## Li7Pb2 (P-3m1, Z = 1, diffraction)
Lab-measured results
cell volume: 167.9 Å³

## Mg3P2O8 (P21/c, 26 atoms per cell, diffraction)
Lab-measured results
cell volume: 285.8 Å³

## H3C2SO (P-1, 28 atoms per cell, 153 K, diffraction)
Lab-measured results
cell volume: 305.7 Å³

## C11H13ClN4O (P1, Z = 1, 293 K, diffraction)
Lab-measured results
cell volume: 296 Å³

## Sr2FeO3F (P4/nmm, 14 atoms per cell, 293 K, diffraction)
Lab-measured results
cell volume: 196.6 Å³

## C18H4Ba12In (Im-3, 70 atoms per cell, 173 K, diffraction)
Lab-measured results
cell volume: 1384 Å³

## Li14P2(N2O)3 (P-3, 25 atoms per cell, powder X-ray diffraction)
Lab-measured results
cell volume: 226.5 Å³

## BaTeO3 (P21/m, 10 atoms per cell, diffraction)
Lab-measured results
cell volume: 187.6 Å³

## ScV2Ga4 (I4/mmm, Z = 2, experimental value quoted from Grin et al.)
Lab-measured results
cell volume: 215.8 Å³

## NdCo3Ga2 (HoNi2.6Ga2.4 type, P6/mmm, 18 atoms per cell)
Lab-measured results
cell volume: 279.2 Å³

## Cr2AlC (P63/mmc, Z = 2)
Lab-measured results
cell volume: 90.67 Å³

## K2WO8 (R-3c, hexagonal axes, 198 atoms per cell, diffraction)
Lab-measured results
cell volume: 2954 Å³